For lanthanum, the ionization potential is 5.58 eV. For neptunium, the ionization potential is 6.27 eV. Lithium's ionization potential is 5.39 eV. Tables give the ionization potential of neodymium as 5.53 eV. Tables give the ionization potential of cobalt as 7.88 eV. What is the ionization potential of iodine? It is 10.45 eV.